Formula, Space group, Case, Functional, Remark, Result, experiment
non-crystalline Hf0.9Al0.1O0.876N0.716, -, -, r²SCAN+rVV10, a learned potential made the glass, Born effective charge averaged over Al atoms 2.88 e; Born effective charge averaged over Hf atoms 4.86 e; Born effective charge averaged over N atoms -3.24 e; Born effective charge averaged over O atoms -2.67 e, -
AuNi2Rh, "P4/mmm, no. 123", -, r2SCAN, -, Re(ε) at 633 nm -17; ε″(633 nm) 23, -
AsBaGaO, "P63mc, no. 186", electrons as charge carriers, HSE06+SOC, -, "S (300 K, doping 1e+18 cm⁻³) -374 μV K⁻¹; S (300 K, doping 1e+19 cm⁻³) -190 μV K⁻¹; S (300 K, doping 1e+20 cm⁻³) -42 μV K⁻¹", -
Au2Si2Th, "I4/mmm, no. 139", -, r2SCAN, -, "hyperbolic bandwidth 0.00 eV; chroma 2; lightness in CIE L*a*b* colour space 79; a* (+ red, − green) -2; b* value 0.0; minimum ħω_p over polarizations 3.57 eV", -
LaZn17Zr, "R3m, no. 160", -, r2SCAN, -, Zn–Zn nearest-neighbor distance 2.53 Å; shortest Zr–Zn bond length 2.94 Å; shortest La–Zn bond length 3.14 Å, -
InPS3, "Immm, no. 71", -, HSE06, -, density 3.095 g/cm^3; average distance from each atom to its closest neighbor 2.260 Å; lattice parameter along the a axis 7.148 Å; unit-cell parameter b 8.102 Å; lattice parameter c 8.966 Å; mean distance d_avg of the 13 nearest atoms from the In site 3.588 Å, -
Cu3Nb2O12Ti2, "C2/m, no. 12", -, r²SCAN+U, -, average Bader charge of Cu 1.24 e; average Bader charge of Ti 2.43 e; average Bader charge of Nb 2.91 e; average Bader charge of O -1.20 e, -
BrSeY, "Pmmn, no. 59", -, r2SCAN, -, heat of formation -2.2 eV/atom, -
AuCuMgSn, "F-43m, no. 216", -, HSE03, -, calculated electronic band gap 0.0 eV, -
rock-salt BaO, "Fm-3m, no. 225", pressurized to 8 GPa, AFQMC, -, bulk modulus 114 GPa, "BaO (NaCl type, Fm-3m) at ambient pressure: bulk modulus 69 GPa"
AsCa2Ni4P3, "P-4m2, no. 115", -, r2SCAN, -, number of electrons in occupied 3p states per P atom 4.1; P 3p-band center vs. E_F (occupied states) -4.25 eV, -
CsK2NpO5, Immm, -, r²SCAN+SOC, -, spin-splitting energy ΔE (VB) 0.00 meV; α (VB spin splitting) 0.00 eV Å; energy separation of the spin-split conduction bands 0.00 meV; CB spin-splitting coefficient α 0.00 eV Å, -
Cd5Se8Sn3, "R-3m, no. 166", (0001)-plane biaxial strain: +3%, LDA, -, V/N 24 A^3/atom, -
Ga5Pt3Sr2, "Ibam, no. 72", -, r2SCAN, -, Fermi-level DOS including spin-orbit effects 0.35 per eV per atom, -
Gd5In3O, I4/mcm, "(001) surface, ending in 2 Gd over InO and, on the other side, ending in GdIn2 over 2 Gd", r2SCAN, -, mean surface energy γ 1.10 J m⁻²; isotropic part of the mean tensile surface stress 0.7 N/m, -
Ni4RuZn5, "Pmmm, no. 47", -, r2SCAN, -, net spin moment 0.0 μB per atom, -
AgLaZn11, "C2/m, no. 12", -, r2SCAN, -, interband imaginary permittivity ε″ at 0.5 eV 99; interband imaginary permittivity ε″ at 0.75 eV 65; interband imaginary permittivity ε″ at 1 eV 43; interband imaginary permittivity ε″ at 1.25 eV 37; interband imaginary permittivity ε″ at 1.5 eV 39; interband imaginary permittivity ε″ at 2 eV 33, -
AgPt2Sn, "Fm-3m, no. 225", -, PET-MAD-S 1.6 (machine-learned potential), doubtful: the cell is unstable against strain in DFT, c11 95.85 GPa; c12 162.2 GPa; c44 47.84 GPa, -
CO2Zr6, "P-31m, no. 162", -, r2SCAN, -, unscreened plasma energy of the conduction electrons 2.80 eV; ħω of the lowest plasmon 16.35 eV; opaque-surface solar absorptance α_sol 49 %; T_lum (film thickness 10 nm) 30 %; hyperbolic window width 0.00 eV; average interband contribution to Im(ε) in the 800–2500 nm range 28, -
(NH4)2CrF5·6H2O, P-3c1, -, r²SCAN+U+rVV10, -, hole effective mass along c 5.4 m_0, -
(001) Cd2P3SbSn2 surface, "C2, no. 5", "top layer half a plane of Sb, then Cd, from the bulk band edges", r²SCAN+rVV10, -, surface ionization potential 4.6 eV, -
AlTe, "P63/mmc, no. 194", electrons as charge carriers, HSE06+SOC, -, "S (300 K, doping 1e+18 cm⁻³) -558 μV K⁻¹; S (300 K, doping 1e+19 cm⁻³) -361 μV K⁻¹; S (300 K, doping 1e+20 cm⁻³) -173 μV K⁻¹; S (300 K, doping 1e+21 cm⁻³) -41 μV K⁻¹", -
O14Pb3TeV2Zn3, "P321, no. 150", -, r2SCAN, -, "centre of the most intense infrared absorption band 537 cm-1; I_IR of the strongest band 3132 km/mol; total infrared intensity 15950 km/mol; ω_LO,max 900 cm-1", -
(110) Al16Pt7Ti6 surface, "Fm-3m, no. 225", "top layer TiAl2 (out of Ti2Al2), then 2 Al and, on the other side, top layer Ti (out of Ti2Al2), then Ti2Pt3Al8, Ti2Al2 and 2 Al", r2SCAN, -, mean surface energy γ 1.68 J m⁻²; isotropic part of the mean tensile surface stress 2.8 N/m, -
AuO2Sr, "C2/m, no. 12", -, r2SCAN, -, elastic stiffness C46 8.0 GPa, -
Ga2Al5Sb7, I-4m2, "neutral Sb vacancy (site 1 of 4), 28-atom cell, from the pure elements", SG4, doubtful: it includes the strain energy of another functional's geometry, ΔE_f 2.6 eV, -
AuBaBiTe3, "P21/m, no. 11", -, r²SCAN+rVV10, -, ⟨V_Bader⟩(Ba) 28.3 Å^3; ⟨V_Bader⟩(Bi) 25.7 Å^3; ⟨V_Bader⟩(Au) 23.9 Å^3; ⟨V_Bader⟩(Te) 41.8 Å^3, -
C2O3F6, P-1, -, r²SCAN+rVV10, -, number of electrons in occupied 2p states per C atom 1.1; occupied C 2p band center relative to the valence band maximum -7.81 eV; number of electrons in occupied 2p states per O atom 4.0; occupied O 2p band center relative to the valence band maximum -3.43 eV; number of electrons in occupied 2p states per F atom 5.3; occupied F 2p band center relative to the valence band maximum -4.38 eV, -
MnIn2HfO6, R3, -, r²SCAN+U, -, calculated electronic band gap E_g in the nonpolar reference state 1.58 eV, -
CaF12Nb2, "C2, no. 5", -, r²SCAN+rVV10 and r²SCAN, -, centre wavenumber of the strongest Raman band 746 cm-1; area % of the strongest Raman peak 23; Raman scattering efficiency of the most intense mode 40 ×10⁻⁹ per cm per sr; total Raman scattering efficiency S 170 ×10⁻⁹ per cm per sr; average ion-clamped dielectric constant 2.26, -
O5Sb2, "C2/c, no. 15", -, r²SCAN0, -, V/N 11 A^3/atom, volume 11.37 Å³/atom (diffraction)
Cl8NW2, "P-1, no. 2", -, r²SCAN+U+rVV10, -, average phonon frequency of the W atoms 148 cm-1; average phonon frequency of the N atoms 463 cm-1; average phonon frequency of the Cl atoms 196 cm-1, -